formula & space group & system & method & remark & maximum zone-center phonon frequency (no LO-TO splitting) [cm^-1] & lab value \\
\hline
Ga2Al4O9 & P-3c1 & - & r2SCAN & without LO-TO splitting & 819 & - \\
GaCdSbSe & R3m, #160 & - & PET-OMAD-S (machine-learned potential) & without LO-TO splitting & 221 & - \\
ZnAu$_{2}$CaSr & Imm2, #44 & +2% uniaxial strain along [001] & r2SCAN & without LO-TO splitting & 159 & - \\
ordered Sr$_{2}$Se$_{0.5}$S$_{2.5}$ & Cm, #8 & - & r2SCAN+D3(BJ)-ATM & without LO-TO splitting & 413 & - \\
Se (selenium) & Cmme, #67 & - & LDA & without LO-TO splitting & 376 & Se (P3221): highest zone-centre phonon = 237 cm⁻¹ (Raman-active A1 mode) \\
Al$_{5}$Pt & P$\bar{3}$m1, #164 & - & PET-OMat-S (machine-learned potential) & without LO-TO splitting & 350 & - \\
Mn2PtNi9 & P-3m1 & - & MACE-MPA-0 (machine-learned potential) & without LO-TO splitting & 261 & - \\
SrC2O2N2 & R3c & - & r2SCAN & without LO-TO splitting & 1576 & - \\
SbSiTe3 & #148 & - & r2SCAN+rVV10 & without LO-TO splitting & 499 & - \\
Mg$_{2}$C$_{3}$ (magnesium sesquicarbide) & C2/m, #12 & - & WC & without LO-TO splitting & 1726 & - \\
TiCsO$_{6}$I & P312, #149 & - & PBEsol & without LO-TO splitting & 669 & - \\
DyTlS$_{2}$ & R$\bar{3}$m, #166 & - & r2SCAN+rVV10 & without LO-TO splitting & 279 & - \\